r2SCAN+U predicts that ErCrO4 (I4122) has an energy of formation of -2.82 eV per atom.

As measured, Ta (Im-3m) has a band gap of 0 eV (a metal, no gap). r2SCAN-L gives omega-tantalum (No. 191) a computed band gap of 0.00 eV.

PBEsol predicts that CuTl3As2Se2 (P-4m2) (remark: without LO-TO splitting) has a top optical phonon of 185 cm⁻¹.

r²SCAN predicts that Fe3 Mn1 P4 (No. 6) has an elastic constant (C46) of -10.4 GPa.

PET-OMAD-S (machine-learned potential) predicts that Ti5Mo4Al (P4/mmm) has a bulk modulus of 147 GPa.

r²SCAN predicts that ZrNb3Ga2C2 (P3m1) has a field gradient Vzz (Zr) of 3.99 ×10²¹ V/m², a field gradient's asymmetry (Zr) of 0.00, a quadrupole coupling size (Zr) of 17.0 MHz and a highest NQR line (Zr) of 5.09 MHz.

HSE06 gives Cl6 Li1 Mo1 Rb1 (No. 5) a sizes of the largest moments within atomic spheres (Mo) of 1.39 μB.

LAK predicts that Fe2 Lu1 O4 (No. 166) has a spin moment of Fe of 3.63 μB.

r²SCAN gives Ag1 Al2 Mg1 Zn1 (No. 107) a states at the Fermi level per eV per atom of its element (Ag 4d) of 0.063, a states at the Fermi level per eV per atom of its element (Zn 3d) of 0.015 and a states at the Fermi level per eV per atom of its element (Al 3p) of 0.54.

r2SCAN, against HSE06's band edges predicts that Hg on Sb's site in La3Sb5O12 (I-43m) has a defect's donor level, below the conduction-band bottom of 3.25 eV, a defect's acceptor level, above the valence-band top of 1.06 eV and a defect's deepest level, from the nearer band edge of 1.06 eV.

r²SCAN predicts that Ag1 Sc1 Se2 (No. 164) has a computed band gap of 0.98 eV.

r²SCAN gives PrMgGa3 (Cmcm) (remark: 4f moments left out) a net moment of 0.00 μB per atom.

r2SCAN+rVV10 predicts that Ba2 Se3 Y1 (No. 12) (T/K = 600) (remark: metallic, and in good metals electrons carry most of the heat; the lattice part leaves out scattering by electrons, so may be too high) has a lattice thermal conductivity of 2.7 W/(m K), an isotopically pure lattice thermal conductivity of 2.7 W/(m K), a lattice thermal conductivity in 100 nm grains of 2.1 W/(m K), a lattice thermal diffusivity of 2.1 mm²/s, an isochoric heat capacity of 1.33 MJ/(m³ K) and a heat capacity weighted anharmonic linewidth percent of frequency of 2.4.

r2SCAN with HSE06 band edges predicts that a N<sub>O</sub> center in Ruddlesden–Popper Nd<sub>2</sub>Ti<sub>2</sub>O<sub>5</sub>S<sub>2</sub> (on the 8g position, fractional coordinates 0, 0.5, 0.1) (remark: 4f levels left out) has a transition level above valence band (0/-1) of 0.00 eV and a transition level below conduction band (0/-1) of 2.03 eV.

mBEEF gives LiSc2O3H (Immm) a computed smallest direct gap of 2.982 eV.

r²SCAN gives ZnCdO2 (P4/mmm) a lowest optical phonon at the zone centre (negative if imaginary) of -101.1 cm⁻¹.

PBEsol+DMFT at 600 K with a fixed double counting gives Fe2 Ni1 Sn3 (No. 65) (double counting: fixed, bands: pbesol, kelvin: 600) a magnetic ions' share of the states at the poorer edge of the gap by DMFT, taken as 0 if there is no gap or a wide band sets it of 0.00 %.

r2SCAN+rVV10 predicts that As1 Ir1 S4(100) (No. 12) (S termination above S and IrAs) has an outer atoms move out from slab middle (S) of 0.01 Å.

Measurements on unstrained InN (P63mc) find a band gap of 0.67 eV (direct). mBJ predicts that indium nitride (-2.4% strain along the [11-20] axis, no transverse cell relaxation) has a computed band gap of 0.82 eV.

spin-polarised G0W0 from r2SCAN (with r2SCAN+U's spin-orbit coupling added) gives cubic cobalt(II) oxide (No. 225) (start: r²SCAN) a band gap by G0W0 from r2SCAN with spin-orbit coupling of 2.01 eV, a splitting of the conduction edge between the spins by G0W0 from r2SCAN with spin-orbit coupling of 0.00 eV and a margin from the conduction edge up to the lowest empty d level by G0W0 from r2SCAN with spin-orbit coupling of 0.00 eV.

r²SCAN gives Rh1 Ti2 Zn1 (No. 123) an interband ε2 (0.5 eV) of 22, an interband ε2 (0.75 eV) of 38, an interband ε2 (1 eV) of 47, an interband ε2 (1.25 eV) of 36, an interband ε2 (1.5 eV) of 32 and an interband ε2 (2 eV) of 20.

r2SCAN+U shifted to the HSE06 gap predicts that Gd3UO4Cl4 (Pmm2) has a refractive index at long wavelengths of 2.01, an electronic permittivity of 4.04, a refractive index at 589 nm of 2.06, a birefringence at long wavelengths of 0.045, a birefringence at 589 nm of 0.053 and an onset of direct absorption at 1 per μm of 2.70 eV.

r²SCAN gives La8 Zn1 (No. 139) a states at the Fermi level of 1.38 per eV per atom.

r²SCAN predicts that O2 Rb1 Tm1 (No. 166) (remark: 4f levels left out) has an energy above hull of 0.0 meV/atom and a density of 7.27 g/cm³.